1. AmEuNiO6Sb (F-43m): r2SCAN+U total DOS at the Fermi energy calculated with SOC 1.00 per eV per atom
2. calcium magnesium oxide (Ca3MgO4) (Cmmm), +0.8% axial strain in the [001] direction: HSE06+BSE real part of the complex refractive index at 589 nm with excitonic effects 2.013
3. scandium niobium oxide (ScNbO4) (Cmc21), +2.4% (001) biaxial strain, out-of-plane dimension fixed: GGA-PBEsol lowest zone-centre optic mode frequency (negative when imaginary) -27.49 1/cm
4. nickel oxide (NiO) (R-3m): r2SCAN+SOC calculated band gap 2.29 eV [experiment: band gap 3.5 eV (4 K, optical reflectivity)]
5. scandium niobium vanadium oxide (Sc2NbVO8) (I-4m2): AK13 average electron effective mass 1.49 m_e
6. ytterbium palladium germanide (Yb2Pd3Ge5) (Ibam): r²SCAN C44 46.1 GPa, C55 24.3 GPa, C66 41.7 GPa
7. Sr-Y-Pt-Zn compound Sr2YPt4Zn3 (P-4m2): r²SCAN plasma frequency ωp 3.72 eV, Fermi-surface rms average of vF 4.65 ×10⁵ m/s, figure of merit ρ0λ 19.3 ×10⁻¹⁶ Ω m², smallest intraband plasma frequency 3.44 eV, ωp,max 3.86 eV, ρ0λ along the best axis 18.7 ×10⁻¹⁶ Ω m²
8. sodium neptunium plutonium nitride (Na2NpPuN4) (P2/m): r²SCAN C46 -27.6 GPa